{"formula": "AlIn3N4", "sg": "#8", "xc": "r²SCAN", "√⟨u²⟩ per Cartesian component for In at 298 K [angstrom]": 0.069, "√⟨u²⟩ per Cartesian component for Al at 298 K [angstrom]": 0.066, "√⟨u²⟩ per Cartesian component for N at 298 K [angstrom]": 0.072}
{"formula": "ICl", "sg": "#14", "xc": "r2SCAN+rVV10", "I 5p orbital occupancy per atom": 4.6, "barycentre of the filled part of the I 5p band referenced to the valence band edge Ev [eV]": -2.25, "Cl 3p orbital occupancy per atom": 5.3, "barycentre of the filled part of the Cl 3p band referenced to the valence band edge Ev [eV]": -2.51}
{"formula": "SnIn4", "sg": "#12", "xc": "HSE06", "density of states within about 0.2 eV of the Fermi energy [states/eV per atom]": 0.419}
{"formula": "KHgHF6", "sg": "#2", "xc": "r²SCAN", "F 2p orbital occupancy per atom": 5.6, "barycentre of the filled part of the F 2p band referenced to the valence band edge Ev [eV]": -1.88}
{"formula": "tetragonal zircon VBiO4", "xc": "PET-OMAD-S (machine-learned potential)", "remark": "without LO-TO splitting", "highest phonon wavenumber at q = 0 (without LO–TO splitting) [cm^-1]": 850, "measured": "highest zone-centre phonon 858 cm⁻¹ (Raman)"}
{"formula": "Sr7SnB6O18", "sg": "#148", "xc": "r²SCAN", "highest polar LO phonon frequency [cm^-1]": 1375}
{"formula": "Mo4Ta3", "sg": "#139", "xc": "PBEsol+DMFT", "long-time d-shell moment in the paramagnet (maximum over sites) [μ_B]": 0.065, "maximum equal-time d-shell moment [μ_B]": 1.740, "m*/m_band": 1.058}
{"formula": "PuCs4Cl6", "sg": "#64", "xc": "r2SCAN+U", "ΔHf [eV per atom]": -2.26}
{"formula": "PdCuRbSe5", "sg": "#11", "case": "electron carriers", "xc": "r2SCAN + SOC", "remark": "The undoped crystal's own electrons and holes change the coefficient by 10 μV/K or more up to 10¹⁸ per cm³ at 900 K, and the second set's often at heavier doping and lower temperature too. Those values hang on the gap, and on giving electrons and holes the same relaxation time. r2SCAN usually makes a gap too narrow. HSE06 gives these bands a gap of 1.75 eV", "Seebeck coefficient S at T = 600 K and doping concentration 1e+18 cm⁻³ [uV/K]": -654, "Seebeck coefficient S at T = 600 K and doping concentration 1e+19 cm⁻³ [uV/K]": -456, "Seebeck coefficient S at T = 600 K and doping concentration 1e+20 cm⁻³ [uV/K]": -262, "Seebeck coefficient S at T = 600 K and doping concentration 1e+21 cm⁻³ [uV/K]": -103}
{"formula": "X1-La2SiO5", "case": "Dy_{La} defect, site 4e at 0.01 0.12 0.23", "xc": "r2SCAN with HSE06 band edges", "remark": "further charges may be stable", "ZPL energy for electron capture by the +1 charge state [eV]": 5.41, "Franck-Condon shift dFC for capture of an electron by a center of charge +1 [eV]": 1.22, "average phonon energy for electron capture in charge state +1 [meV]": 40, "lower bound on the electron–phonon coupling strength (Huang–Rhys S) for electron capture at defect charge +1": 30.5, "classical NMP barrier (e⁻ capture, initial charge state +1) [eV]": 3.58, "PL band maximum ħω_max for radiative capture of a CBM electron in charge state +1 [eV]": 4.18}
{"formula": "TaPt2 on top of 4H-SiC(000-1)", "xc": "r2SCAN with HSE06 band edges", "remark": "this method failed its lab check", "Schottky barrier to the conduction band [eV]": 0.99, "Schottky barrier to the valence band [eV]": 2.14}
{"formula": "NpAgK2Cl8", "sg": "#10", "xc": "HSE06", "calculated smallest direct gap [eV]": 1.53}
{"formula": "AcLaO2Te", "sg": "#107", "case": "at 600 K", "xc": "r²SCAN", "lattice contribution to the thermal conductivity parallel to a [W/(m K)]": 3.8, "κ_lat (b axis) [W/(m K)]": 3.8, "lattice thermal conductivity along [001] [W/(m K)]": 1.5}
{"formula": "Al6WGe", "sg": "#200", "xc": "r²SCAN", "dNN(Al–Al) [angstrom]": 2.44, "W–Al nearest-neighbor distance [angstrom]": 2.78, "Al–Ge nearest-neighbor distance [angstrom]": 2.81}
{"formula": "TiH2(101) covered by Al(110)", "xc": "r2SCAN+rVV10", "work of separation per unit area [J m-2]": 1.59, "minimum atom–atom distance between film and substrate [angstrom]": 1.84, "work function of Al minus that of TiH2 [eV]": 0.0733}
{"formula": "ZrHf3P4", "sg": "#156", "xc": "r²SCAN", "bulk modulus [GPa]": 150}